DFT results

compound & symmetry & system & functional & remark & computed E_g (direct) [eV] & measured \\
\hline
Cs2ZrI3Cl3 & #42 & - & DSH & - & 4.362 & - \\
CSe2 & #64 & - & r2SCAN+rVV10 & - & 2.259 & - \\
coesite (SiO2) & #15 & -1.6% (010) biaxial strain & DFT-PBEsol & - & 5.911 & unstrained SiO2 (P42/mnm): optical gap = 8.75 eV (single crystal, 290 K, optical absorption threshold) \\
ordered Mg0.4Cd0.2Zn0.4S & #160 & - & PBEsol0 & - & 3.699 & - \\
K2TlInCl8 & I-4 & at 3 GPa & DFT-PBEsol & - & 2.581 & - \\
Al8N4AsP3 & Cm & - & BLYP & doubtful: the gap is so narrow that the bands may be crossed or inverted & 0.141 & - \\
BaLaS2H & P4/nmm & - & PBEsol+D3(BJ) & doubtful: the gap is so narrow that the bands may be crossed or inverted & 0.234 & - \\
KAgO2 & #12 & - & PBEsol+D3 & doubtful: it relaxed to a cell whose proportions differ from the given one's by over 8% & 1.029 & - \\
SnSi3 & R-3m & - & DFT-HSE06 & - & 0.874 & - \\
Cs2InH5 & P4/mmm & +2% uniaxial strain along [110], other dimensions held & DFT-r2SCAN & - & 2.376 & - \\
TeI4 & I41/amd & -1.2% biaxial strain in the (001) plane & HSE06+D3 & doubtful: the step to a band edge, which was taken from another method's bands, may not hold here & 2.507 & - \\
GaSnSe3 & P-31m & +0.75% biaxial strain in the (0001) plane & mTASK & - & 1.294 & - \\
TiSiO4 & #88 & uniaxially strained by +3% along [110] & TASK & - & 3.104 & - \\
chalcopyrite AgInTe2 & - & - & evGW0@r2SCAN & - & 0.910 & smallest direct gap = 1.12 eV (300 K, absorption) \\
BeHgGe2P4 & I-4 & - & HSEsol & - & 1.821 & - \\
benitoite-type BaSi4O9 & - & - & evGW@r2SCAN & - & 7.839 & - \\
PbZrO3 & #167 & in the BaZrO3 lattice & DFT-HSE06 & doubtful: two programs disagree under PBEsol & 3.776 & - \\
C8H12O4 & #2 & - & HSE06+D3(BJ) & - & 5.140 & - \\
LiCd2GaTe4 & #121 & - & DD-r2SCANH & - & 2.414 & - \\
KInO2 & #160 & in the KScO2 lattice & DFT-HSE06 & - & 4.120 & - \\
Cu2HgTiSSe3 & #8 & - & HISS+SOC & - & 1.715 & - \\
ZrPd2O6 & #162 & uniaxially strained by +1% along [1-100] & DFT-HSE06 & - & 2.707 & - \\
Ga2Al5P4As3 & #160 & +1.5% (10-10) biaxial strain, out-of-plane dimension fixed & DFT-PBEsol & - & 1.340 & - \\
Rb2InBiI6 & #225 & - & WC & doubtful: the gap is so narrow that the bands may be crossed or inverted & 0.096 & - \\
brownmillerite Sr2In2O5 & #46 & uniaxially strained by -1% along [001] & mBJ & - & 2.671 & - \\
Ca2SrTi2O7 & I4/mmm & - & Hartree-Fock & - & 12.73 & - \\
ordered Cs0.25K0.25Rb0.5MgP & #107 & +2% (100) biaxial strain & PBE0 & - & 2.749 & - \\
CI3F & Pnma & - & r2SCAN+D3(BJ) & - & 2.042 & - \\
Mg2CdSe2Te (100) surface & #36 & t_film = 13.0 Å & DFT-HSE06 & - & 3.089 & - \\
BN & #187 & - & r2SCANh & - & 5.849 & BN (hexagonal (layered), P63/mmc): smallest direct gap = 6.42 eV (film, 300 K, photocurrent excitation spectroscopy) \\
post-perovskite CaSnO3 & - & - & DFT-HSE06 & - & 4.270 & - \\
RbKSrCr2O8 & #160 & +4.5% (0001) biaxial strain, out-of-plane dimension fixed & DD-PBE0 & - & 6.406 & - \\